formula; symmetry; system; measured; method; result
molybdenite (molybdenum disulfide); P6_3/mmc; complex of substitutional fluorine on the sulfur site and substitutional tungsten on the molybdenum site; -; HSE06; "(+/0) defect level above the top of the valence band 0.52 eV; (+/0) defect level below the bottom of the conduction band 0.91 eV; (0/-) defect level above the top of the valence band 1.38 eV; (0/-) defect level below the bottom of the conduction band 0.05 eV"
ScTlGeI6; P312; -; -; PET-MAD-S 1.6 (machine-learned potential); minimum optical phonon frequency ω_min at the Γ point (imaginary modes negative) 19.95 cm⁻¹
K2S2O8 (potassium persulfate); P-1; (010) slab, O-terminated, with K beneath; -; r2SCAN; "filled surface-state position with respect to the VB maximum 0.37 eV; scalar surface stress ½ Tr f (positive if tensile) 0.4 N/m"
magnesium vanadium sulfide (MgV4S8); F-43m; -; -; r2SCAN; "electron DOS effective mass 2.5 m0; effective density of states in the conduction band at 300 K 1e+20 cm⁻³; energy difference from the first conduction band to the next with the same spin 0.00 eV; spin splitting between the conduction band edges 0.08 eV; mh 5.8 m0; hole density-of-states effective mass 12 m0"
CuAl2-type dimanganese boride; -; -; volume = 9.29 Å³/atom (diffraction); PBE0; cell volume per atom 11 Å3/atom
thallium indium protactinium bromide (TlInPaBr6); P-31c; -; -; r2SCAN+rVV10 shifted to the HSE06 gap; "index of refraction at 589 nm for light polarized perpendicular to the c-axis 1.93; refractive index at 589 nm for light polarized along c 1.86"
intermetallic AgIn5; P4/mmm; -; -; PBEsol; minimum optical phonon frequency ω_min at the Γ point (imaginary modes negative) 14.66 cm⁻¹
calcium platinum germanide (CaPt5Ge2); Immm; -; -; r2SCAN; "Bader volume averaged over Ca sites 13.3 Å3; Bader volume averaged over Pt sites 19.7 Å3; Bader volume averaged over Ge sites 13.1 Å3"
barium indium selenide (BaIn2Se4); Fddd; (010) slab, Se-terminated, with In beneath, from the bulk band edges; -; r2SCAN+rVV10; VBM depth below vacuum 6.6 eV
RhSbBr6; C2; -; -; r2SCAN+rVV10; "electron mass 8° off the [101] direction 0.78 m0; electron mass parallel to the b-axis 3.0 m0; electron mass 7° off the [10−1] direction 5.3 m0"
intermetallic Sc3Rh2Ag; P4/mmm; -; -; r2SCAN; "per-atom electron population of the occupied Sc(3d) states 1.8; centre of gravity of the occupied Sc 3d states with respect to the Fermi energy -2.39 eV; per-atom electron population of the occupied Rh(4d) states 8.4; centre of gravity of the occupied Rh 4d states with respect to the Fermi energy -2.94 eV; per-atom electron population of the occupied Ag(4d) states 9.8; centre of gravity of the occupied Ag 4d states with respect to the Fermi energy -5.41 eV"
amorphous Te0.76As0.24; -; -; -; r2SCAN+rVV10; density 5.53 g/cc